Simulation summary

Ba2BiO6Pt (Fm-3m); r²SCAN; average net Bader charge per Ba atom: 1.60 e; average net Bader charge per Bi atom: 2.19 e; average net Bader charge per Pt atom: 1.64 e; average net Bader charge per O atom: -1.17 e
FeGaO6Te (P-31c); r2SCAN+U; valence-band separation Ev1 − Ev2 within the VBM spin channel: 0.01 eV
BrI3K2 (C2/m); PBEsol; electron effective mass: 0.60 m_e
(100)-oriented O12Pb4Ti3Zr surface (I4mm), ZrTi3O8-terminated, with Pb4O4 beneath, from the bulk band edges; HSE06; surface electron affinity χ: 2.63 eV
Br6Cu2Sn (R-3), 2D sheet, layer count 3; rVV10; cleavage energy: 0.32 J m⁻²
C4SiV16 (C2/m); r²SCAN; plasma frequency ωp: 2.07 eV; vF,rms: 1.70 ×10⁵ m/s; ρ0 × λ: 21.5 ×10⁻¹⁶ Ω m²; ωp,min: 1.86 eV; maximum plasma frequency: 2.42 eV; ρλ along the most favorable axis: 16.7 ×10⁻¹⁶ Ω m²
Ba2N (P-3m1); r2SCAN+rVV10; R at λ = 450 nm: 30 %; R at λ = 550 nm: 27 %; R at λ = 633 nm: 25 %; R at λ = 650 nm: 25 %
CoO14S2Sm2Te2 (P-1); r2SCAN+U and HSE06; static relative permittivity: 8.2
Cs2BeZrSe4 (Fddd); r2SCAN+rVV10; ΔE_hull: 64 meV per atom; cohesion energy: 4.18 eV atom⁻¹; ρ_calc: 4.16 g/cm^3
Heusler Co2FeSn (Fm-3m); HSE06; computed VBM–CBM gap: 0.00 eV
alpha-Li2O, +1.6% isotropic strain within the (110) plane; PBEsol; lowest optical-branch frequency at the BZ center (negative for an imaginary mode): 402.6 cm^-1; ε∞ (isotropic average): 2.953; long-wavelength index of refraction (isotropic average): 1.718; vs measured: unstrained Li2O (Fm-3m): electronic permittivity 2.68 (infrared reflectivity), refractive index 1.644 (at 589 nm, handbook value)
InO3Sc (R3), V_O (q = 0) center (site 2 of 2), 40-atom cell, chemical potentials of the pure elements; r2SCAN+rVV10; defect formation enthalpy ΔHf: 4.34 eV
KMo3Te3 (P63/m); r2SCAN+rVV10; interband ε2 at 3 eV: 14; interband ε2 at 5 eV: 11
CaSiZn2 (R-3m); r²SCAN; enthalpy of formation: -0.17 eV atom⁻¹
(10-12)-oriented CGe3Y5 surface (P63/mcm), terminated by a half layer of C, with Ge beneath; r²SCAN; outward displacement of the outermost C atoms relative to the slab centre: -1.66 Å
Mo9S2 (I4/mmm); r2SCAN+rVV10; monolayer ionization potential: 4.62 eV; vacuum level difference across the freestanding monolayer: 0.00 eV; computed band gap increase from bulk to freestanding monolayer: 0.00 eV; isolated-layer net areal moment density m/A: 0 μB per nm²
Br4CaInNa (Imma); r2SCAN+rVV10; electron mass parallel to the c-axis: 0.92 m_e; electron effective mass along a: 1.4 m_e; electron effective mass along b: 2.5 m_e
PdAu5Zn4 (Cmmm); PBEsol (remark: without LO-TO splitting); maximum zone-center phonon frequency (no LO-TO splitting): 187 cm^-1
As2PtSi3 (P1), H_i center, at the defect's most favorable μ limit; r2SCAN with HSE06 band edges; formation energy at the VBM for charge state +1: 0.78 eV; formation energy at the VBM for charge state 0: 1.53 eV; formation energy at the VBM for charge state -1: 2.31 eV
KO6PaW (Imma); r²SCAN; enthalpy of formation: -2.87 eV atom⁻¹
CuLuO2 (R-3m), uniaxial strain ε = -1.6% along [1-100]; HSE06; unit-cell edge length a: 3.413 Å; c-axis lattice parameter: 17.25 Å; ρ_calc: 7.667 g/cm^3; ⟨dNN⟩: 1.930 Å; shortest Cu–X distance (X in the first shell): 1.830 Å; maximum first-shell bond length around copper: 1.830 Å
IrF3 (R-3c); r2SCAN + spin-orbit coupling (remark: The undoped crystal's own electrons and holes change the coefficient by 10 μV/K or more up to 10¹⁸ per cm³ at 900 K, and the second set's often at heavier doping and lower temperature too. Those values hang on the gap, and on giving electrons and holes the same relaxation time. r2SCAN usually makes a gap too narrow. HSE06 gives these bands a gap of 3.11 eV); intrinsic Seebeck coefficient at 900 K with DOS scattering: -240 μV K⁻¹
Br2ClInPb (Cmcm); r2SCAN shifted to the HSE06 gap + spin-orbit coupling; computed absorption onset relative to the band gap: 0.11 eV; direct absorption onset at α = 10 μm⁻¹: 3.00 eV; direct-transition absorption coefficient α(589 nm): 0.00 per μm; maximum theoretical PV efficiency for a 0.5-micrometer-thick absorber (direct absorption only): 13.4 %
AlCTaZr (P63mc), O_C center, 25% O substitution; PBEsol; density of electronic states g(E) within roughly 0.4 eV on either side of the Fermi level: 0.328 states/eV per atom